PBEsol gives ZrTi2N3 (P-3m1) a volume per atom of 10.1 Å3/atom.

PBEsol gives NbMo3 (P4/mmm) a volume per atom of 15.8 Å3/atom.

PBE gives LiCeAlGe2 (P3m1) a volume per atom of 21.7 Å3/atom.

Measurements on CeB2C2 (P4/mbm) find a volume of 11.19 Å³/atom (diffraction). r2SCAN gives CeB2C2 (I4/mcm) a volume per atom of 11.1 Å3/atom.